Computed values

Mn2W3O8 (P63mc) was studied in r2SCAN+U, where its density equals 8.64 g/cm³ and its energy above competing phases equals 92 meV/atom.
Within r2SCAN+U, CoSc2ZrO6 (I4/mmm) is found to have a density of 3.58 g/cm³ and an energy above competing phases of 341 meV/atom.
ordered In0.25Ga0.75P0.5Sb0.5 (I-4m2) was studied in r²SCAN, where its density equals 5.050 g/cm³, its mean distance to the nearest neighbour equals 2.492 Å, its lattice constant a equals 8.361 Å and its lattice constant c equals 11.84 Å.
LiGe3Te4 (Amm2) was studied in r2SCAN+rVV10, where its density equals 5.94 g/cm³, its energy above competing phases equals 52 meV/atom, its cohesive energy equals 3.20 eV/atom and its states at Fermi level equals 0.44 per eV per atom.
Ru2GaAlGe (Cmcm) was studied in r2SCAN-L, where its density equals 8.83 g/cm³ and its states at Fermi level equals 0.14 per eV per atom.
Nb3SbS6 (P63/mcm) was studied in r2SCAN+rVV10, where its density equals 4.96 g/cm³, its energy above competing phases equals 71 meV/atom, its cohesive energy equals 5.21 eV/atom and its states at Fermi level equals 0.03 per eV per atom.
amorphous In2O3–SiO2 (60 mol% In2O3, 40 mol% SiO2) was studied in r2SCAN+rVV10 (remark: a learned potential made the glass), where its density equals 5.796 g/cm³, its Young's modulus equals 103.613 GPa, its mean coordination of the cations equals 5.277, its mean bond length equals 2.059 Å and its formation energy equals -2.115 eV/atom.
Within GGA-PBEsol, CuCoO2 delafossite is found to have a density of 6.638 g/cm³, a mean distance to the nearest neighbour of 1.853 Å, a lattice constant a of 2.820 Å, a lattice constant c of 16.84 Å and a mean distance from the Co site to its 4 nearest neighbours of 1.893 Å. As measured, CuCoO2 (R-3m) has a = 2.849, c = 17.154 Å (diffraction).
amorphous Fe84B10Ni6 was studied in r²SCAN (remark: a learned potential made the glass), where its density equals 7.57 g/cm³.
Within r²SCAN, Ti2(PO4)2(SO4) (Cc) is found to have a density of 2.77 g/cm³.
Within r2SCAN+rVV10, Rh3Te4 (C2/m) is found to have a density of 8.89 g/cm³, an energy above competing phases of 3 meV/atom, a cohesive energy of 4.36 eV/atom and a states at Fermi level of 0.41 per eV per atom.
LaCuSnS3 (P21/m) was studied in GGA-PBEsol, where its density equals 5.071 g/cm³, its mean distance to the nearest neighbour equals 2.466 Å, its lattice constant a equals 4.036 Å, its lattice constant b equals 10.78 Å, its lattice constant c equals 6.597 Å and its β of the conventional cell equals 107.7 °.